First-principles data

compound & space group & system & experimental value & functional & remark & result \\
\hline
Zr$_{2}$Ru$_{5}$Si$_{3}$ & #36 & - & - & PBEsol+DMFT at 600 K with a fixed double counting & - & spectral weight on magnetic ions normalised to the total at the poorer edge of the DMFT energy gap, assigned 0 if there is no gap or a broad band sets it 0.00 % \\
Cu3NbSe2S2 & Cmm2 & Mg on Cu's site, site 4c at 0.25 0.25 0.48 & - & r2SCAN with HSE06 band edges & further charges may be stable & number of unpaired spins in charge state +1 0.00; number of unpaired spins in charge state 0 1 \\
CsPa2O6 & Fd-3m & - & - & hybrid DFT (HSE06) & - & calculated electronic band gap 0.00 eV \\
ferroelectric orthorhombic HfO$_{2}$ & - & B$_{O}$ center, site 4a at 0.13 0.43 0.36, in the growth that favours it most & - & r2SCAN with HSE06 band edges & further charges may be stable & defect formation energy of the +3 charge state for E$_{F}$ at the valence band edge -6.00 eV; defect formation energy of the +2 charge state for E$_{F}$ at the valence band edge -2.38 eV; defect formation energy of the +1 charge state for E$_{F}$ at the valence band edge 1.47 eV; defect formation energy of the 0 charge state for E$_{F}$ at the valence band edge 5.38 eV; defect formation energy of the -1 charge state for E$_{F}$ at the valence band edge 9.57 eV; defect formation energy of the -2 charge state for E$_{F}$ at the valence band edge 14.20 eV \\
Hf$_{4}$PdAg & #123 & - & - & Ziman's formula (on r2SCAN's electron-phonon coupling, with PBEsol's spin-orbit correction) & - & phonon-limited TCR at 300 K (r2SCAN, including any SOC correction) 0.345 % per K \\
ZrNi$_{2}$Si$_{2}$ & #139 & - & - & DFT (r2SCAN) & without LO-TO splitting & ω$_{max}$(Γ) 491 cm⁻¹ \\
ordered Mg$_{0.75}$Zn$_{0.25}$O & #221 & - & - & hybrid DFT (HSE06) & - & calculated minimum direct band gap 5.308 eV \\
ordered Sr$_{0.5}$Ca$_{0.5}$CdO$_{2}$ & #65 & - & - & r2SCAN with independent particles and HSE06's gap, where absorption reaches 1 per μm & 0.65 eV above the gap & threshold energy hν for an absorption coefficient of 1 per micron 2.18 eV \\
BaAu$_{2}$Sn$_{2}$ & #11 & - & - & DFT (r2SCAN) & doubtful & density of states within about 0.2 eV of the Fermi energy 0.466 states/eV per atom \\
CrGeON & #26 & - & - & DFT (r2SCAN) & without LO-TO splitting & ω$_{max}$(Γ) 863 cm⁻¹ \\
TiRhGa5 & P4/mmm & - & - & DFT (r2SCAN) & - & σ$_{abs}$/V for a small spherical nanoparticle in water at λ = 400–700 nm 12 μm²/μm³; σ$_{abs}$/V for a small spherical nanoparticle in water at λ = 700–1350 nm 6.3 μm²/μm³ \\
Ba(C$_{2}$H$_{2}$O$_{4}$)(C$_{2}$O$_{4}$)·2H$_{2}$O & #15 & electron carriers & - & r2SCAN+SOC & The electrons are so heavy that they may hop rather than move in bands, which the calculation assumes & Seebeck coefficient at 600 K and a carrier concentration of 1e+18 cm⁻³ -790 uV/K; Seebeck coefficient at 600 K and a carrier concentration of 1e+19 cm⁻³ -591 uV/K; Seebeck coefficient at 600 K and a carrier concentration of 1e+20 cm⁻³ -392 uV/K; Seebeck coefficient at 600 K and a carrier concentration of 1e+21 cm⁻³ -186 uV/K \\
SrEuGe$_{2}$N$_{4}$ & #82 & - & - & DFT (r2SCAN) & - & E$_{f}$ -0.71 eV atom⁻¹ \\
NaPSe3 & P-1 & neutral Se vacancy (site 1 of 3), 30-atom cell & - & hybrid DFT (HSE06) & - & calculated width of the largest electronic gap close to E$_{F}$ 1.926 eV; calculated HOMO-LUMO gap 1.926 eV \\
In$_{3}$ZrF$_{7}$ & #1 & - & - & r2SCAN+rVV10 & - & elastic constant C$_{44}$ 16.1 GPa; elastic constant C$_{55}$ 18.1 GPa; elastic constant C$_{66}$ 16.4 GPa; elastic constant C$_{14}$ 4.4 GPa; elastic constant C$_{15}$ 1.5 GPa; elastic constant C$_{16}$ -4.3 GPa \\
Sc$_{6}$WO$_{12}$ & #148 & - & - & DFT (r2SCAN) & - & bandgap at 300 K computed with the r²SCAN functional 2.74 eV \\
pyrochlore Ca$_{2}$Sb$_{2}$O$_{7}$ & - & - & Ca2Sb2O7 (Imma): bulk modulus 154.6 GPa (295 K, high-pressure X-ray diffraction to 9.23 GPa) & DFT (r2SCAN) & - & bulk modulus B 164 GPa \\
wurtzite GaP & P63mc & - & GaP (zincblende, F-43m): formation enthalpy -100.4 kJ/mol (298.15 K) & DFT (r2SCAN) & - & E$_{f}$ -0.51 eV atom⁻¹ \\
Sc$_{6}$RhZn$_{2}$ & #71 & - & - & DFT (r2SCAN) & - & real dielectric function ε$_{1}$(633 nm) -3.1; imaginary part of the dielectric function at 633 nm 22 \\
SrNiGeN & P4/nmm & (100) surface, 3.8 Å film & - & DFT (PBEsol) & - & WF 2.82 eV \\
(301) Hf$_{5}$N$_{2}$ surface & #15 & top layer Hf$_{5}$N$_{2}$, then Hf$_{5}$N$_{2}$ & - & DFT (r2SCAN) & - & WF 3.21 eV \\
Sc$_{3}$C$_{2}$ & #164 & - & - & optB88-vdW & - & average volume per atom 16.3 Å3/atom \\
InGa$_{6}$P$_{3}$Sb$_{4}$ & #160 & - & - & DFT (PBEsol) & - & average volume per atom 25.6 Å3/atom \\
YScCmSbO$_{7}$ & #74 & - & - & DFT (r2SCAN) & - & antimony electric field gradient (V$_{zz}$) 11.3 ×10²¹ V/m²; asymmetry parameter of the electric field gradient at Sb 0.31; Sb NQCC (absolute value) 149 MHz; highest ν$_{NQR}$(Sb) 43.8 MHz \\
(100) ZrTi$_{2}$N$_{4}$ surface & #63 & top layer ZrTi$_{2}$N$_{4}$, then ZrTi$_{2}$N$_{4}$ & - & DFT (r2SCAN) & - & WF 5.09 eV \\
NiAl(110) on Ti-ended Ti2GaC(0001) (211 MAX structure) & - & - & - & r2SCAN+rVV10 & - & separation work 4.19 J/m^2; interfacial work of adhesion (bounded above by 2γ of the metal) 4.00 J/m^2; equilibrium contact angle 0 deg; interlayer distance at the interface 2.27 Å \\
Y2MnPdC & P4/mmm & - & - & DFT (r2SCAN) & - & average Bader charge of Y 1.72 e; average Bader charge of Mn 0.36 e; average Bader charge of Pd -1.76 e; average Bader charge of C -2.03 e \\
YLa$_{2}$Ga$_{3}$ & #123 & - & - & DFT (PBEsol) & - & lowest optical-branch frequency at the BZ center (negative for an imaginary mode) 68.71 cm⁻¹ \\
Nd$_{2}$CdGe$_{2}$ & #127 & - & - & DFT (r2SCAN) & - & lightness in the CIE L*a*b* color space 76; a* (CIELAB colour) 2; CIE b* -2; CIE 1976 a,b chroma 3 \\
Ru5Al4Sn & P4/mmm & - & - & DFT (r2SCAN) & - & DOS at E$_{F}$ with SOC 0.65 per eV per atom \\
BaPuCl4 & C2/c & - & - & r2SCAN+rVV10 & - & hole eff. mass (c direction) 16 m_0 \\
Sc$_{3}$RuCoAl$_{3}$Ga & #6 & Pm order with 33% unlike pairs & - & DFT (PBEsol) & - & E$_{f}$ -0.56 eV atom⁻¹ \\